Simulation summary

Within r2SCAN shifted to the HSE06 gap, PbAs₂O₄ (#14) is found to have a RI at 589 nm (42° from the c axis) of 2.03, a refractive index at 589 nm for light polarized at 18° to a of 2.08 and a real part of the refractive index for E ∥ b at 589 nm of 2.09.

Within a dielectric-dependent hybrid+SOC, the junction between Sr0.5Pb0.5Zr0.75Ti0.25O3 and BaHf0.75Zr0.25O3, strained to BaHf0.75Zr0.25O3 (001) is found to have a barrier height for holes going from Sr0.5Pb0.5Zr0.75Ti0.25O3 to BaHf0.75Zr0.25O3 of 1.057 eV, a computed band gap of Sr₀.₅Pb₀.₅Zr₀.₇₅Ti₀.₂₅O₃ of 3.444 eV and a computed band gap of BaHf0.75Zr0.25O3 of 5.509 eV.

Within DFT-r2SCAN, AgAlSTe (#1) (ordered P1 structure with 58% unlike-atom pairs) is found to have a mean atomic volume of 26 Å³ per atom.

Within r2SCAN+rVV10, the (10-11) facet of RbMgCl₃ (#194) (outermost layer Cl (out of RbCl), subsurface Mg, 2 Cl, Mg, RbCl₃, Mg, 2 Cl, Mg, RbCl and RbCl₃, from the bulk band edges) is found to have an E_vac − E_CBM of 1.7 eV.

FePt (#129) was studied in TM, where its net spin moment equals 1.6 μB/atom. Experimentally, FePt (P4/mmm) has a net moment of 1.7 μB/atom.

ErFe₂Co₃ (#191) was studied in DFT-r2SCAN (remark: 4f moments left out), where its E_AFM − EFM at the same geometry equals 163.0 meV per magnetic atom, its Δ(E_↑↓ − E_↑↑) per 1% increase in cell volume equals -0.63 meV per magnetic atom and its ratio of magnetic moment magnitudes, parallel to antiparallel spin order equals 1.06.

Within DFT-r2SCAN, La₂Cu₁₅Zn₂ (#166) is found to have a mean atoms-in-molecules (AIM) charge on La of 1.50 e, a mean atoms-in-molecules (AIM) charge on Cu of -0.22 e and a mean atoms-in-molecules (AIM) charge on Zn of 0.14 e.

CaLaBi (#139) was studied in r2SCAN+rVV10, where its density of states at the Fermi energy including spin-orbit interaction equals 0.47 per eV per atom.

Within DFT-r2SCAN, Ti₂VMo₃ (#65) is found to have a real permittivity ε′ at 633 nm of -0.71 and an imaginary relative permittivity (2nk) at 633 nm of 23.

Within DFT-PBEsol, Zr₈Pt₂AgAu (#139) is found to have a compression modulus of 136 GPa.

YbTc₂O₈ (#164) was studied in r2SCAN+rVV10, where its Yb magnetic moment equals 0.40 μB and its Tc magnetic moment equals -0.08 μB.

Within DFT-PBEsol, RbK₂ScBr₆ (#146) is found to have a modulus of rigidity (Hill average) of 4.77 GPa, an E_VRH of 12.86 GPa, an elastic stiffness coefficient c11 of 22.85 GPa, an elastic stiffness coefficient c12 of 14.13 GPa and an elastic stiffness coefficient c13 of 10.90 GPa.

The (100) surface of YO(OH) (P21/m) (ending in H over 2 O, from the bulk band edges) was studied in DFT-r2SCAN, where its E_vac − E_VBM equals 5.3 eV.

Within DFT-r2SCAN, Y₃IrGa₃Sn₂ (#189) is found to have a Ga 4p orbital occupancy per atom of 2.2, a normalized first moment of the occupied Ga 4p projected density of states about EF of -3.81 eV, a Sn 5s orbital occupancy per atom of 1.2, a normalized first moment of the occupied Sn 5s projected density of states about EF of -8.16 eV, a Sn 5p orbital occupancy per atom of 2.9 and a normalized first moment of the occupied Sn 5p projected density of states about EF of -2.93 eV.

ScNbO₄ (#12) was studied in DFT-HSE06, where its electronic part of the relative permittivity (εel) equals 3.98, its refr. index equals 1.99, its n_max − n_min equals 0.096, its normal-incidence reflectivity from ε∞ equals 0.110 and its optical polarizability equals 9.78 Å³ per formula unit.

Within r2SCAN+rVV10, CuTe₂ (#164) is found to have a Vzz(Cu) of 0.35 ×10²¹ V/m², a Cu quadrupolar asymmetry parameter ηQ of 0.00, an absolute value of eQV_zz/h at the copper nucleus of 1.85 MHz, a highest-frequency Cu NQR line of 0.925 MHz, a Vzz(Te) of 15.5 ×10²¹ V/m² and a Te quadrupolar asymmetry parameter ηQ of 0.00.

Within DFT (LDA), Bi₂STeBr₂ (#156) is found to have a mean atomic volume of 30 Å³ per atom.

Within DFT-HSE06, ZnTi₂O₂(AsO₄)₂ (#14) is found to have a computed smallest direct gap of 4.95 eV.

Within DFT-r2SCAN, Sc₃Cu₂ (#127) is found to have a worst-axis resistivity scaling figure of merit ρ0 × λ of 23.1 ×10⁻¹⁶ Ω m² and a current spin polarisation P of -2 %.

RaSr2Po3 (P-3m1) was studied in r2SCAN+rVV10, where its electron effective mass m* equals 0.37 mₑ.

Within HSE06+SOC, holes in the valence band of cubic LaH₃ is found to have a S at carrier concentration 1e+18 cm⁻³ and T = 600 K of 43 μV/K, a S at carrier concentration 1e+19 cm⁻³ and T = 600 K of 159 μV/K and a S at carrier concentration 1e+20 cm⁻³ and T = 600 K of 74 μV/K.

Within r2SCANh, Cs₃Hf₃Ge₃SbO₁₆ (#160) (remark: without LO-TO splitting) is found to have an ω_max(Γ) of 883 1/cm.

LaNiBC (#129) was studied in DFT-r2SCAN, where its Vzz(La) equals 8.38 ×10²¹ V/m², its La quadrupolar asymmetry parameter ηQ equals 0.00, its absolute value of eQV_zz/h at the lanthanum nucleus equals 41.7 MHz, its highest-frequency La NQR line equals 8.94 MHz, its Vzz(Ni) equals 0.76 ×10²¹ V/m² and its Ni quadrupolar asymmetry parameter ηQ equals 0.00.

Within r2SCAN+rVV10, the (0001) surface of InGeS3 (P-31m) is found to have an E_vac − E_VBM of 6.5 eV.